First-principles data

CsSbTe2 (space group R-3m) | r²SCAN+rVV10 | G 17 GPa | E 42 GPa
Tl2AgBiCl6 (space group P21/c) | r²SCAN+rVV10 | average partial charge on thallium by Bader partitioning 0.77 e | average partial charge on silver by Bader partitioning 0.66 e | average partial charge on bismuth by Bader partitioning 1.72 e | average partial charge on chlorine by Bader partitioning -0.65 e
Y11Pt4Zn9 (space group Cmmm) | r²SCAN | formation energy -0.7 eV per atom
cubic antiperovskite potassium auride oxide | r²SCAN | cell length a 5.229 Å | ρ 3.837 g/cm^3 | mean nearest-neighbour (NN) spacing 2.831 Å [experimental value: a = 5.24 Å (diffraction)]
Ru2IrGa3 (space group P4/mmm) | r²SCAN (remark: metallic, and in good metals electrons carry most of the heat) | K/G 2.24 | longitudinal speed of sound 5.52 km/s | shear wave velocity 2.92 km/s | Debye-averaged speed of sound 3.26 km/s | characteristic Debye temperature Θ 408 K | theoretical minimum κL 1.1 W/m-K
GeH2At2 (space group C2/m) | r²SCAN+rVV10 | distance to the convex hull 25 meV atom⁻¹ | ρ 5.59 g/cm^3 | heat of formation with spin-orbit effects included -0.025 eV per atom
Ga2Ti2O7 (space group P21/c), n-type carriers | HSE06 + SOC | (PF/τ)_max (300 K) 13 ×10¹⁰ W/(m K² s) | (PF/τ)_max (600 K) 18 ×10¹⁰ W/(m K² s) | (PF/τ)_max (900 K) 17 ×10¹⁰ W/(m K² s)
sodium zinc orthosilicate (Na2ZnSiO4) (space group Pc) | derived from HSE06, and from the study of self-trapping (r²SCAN, with the carrier's self-interaction removed), with any spin-orbit correction | theoretical bandgap with any SOC correction, minus the depth of the hole polaron level 3.36 eV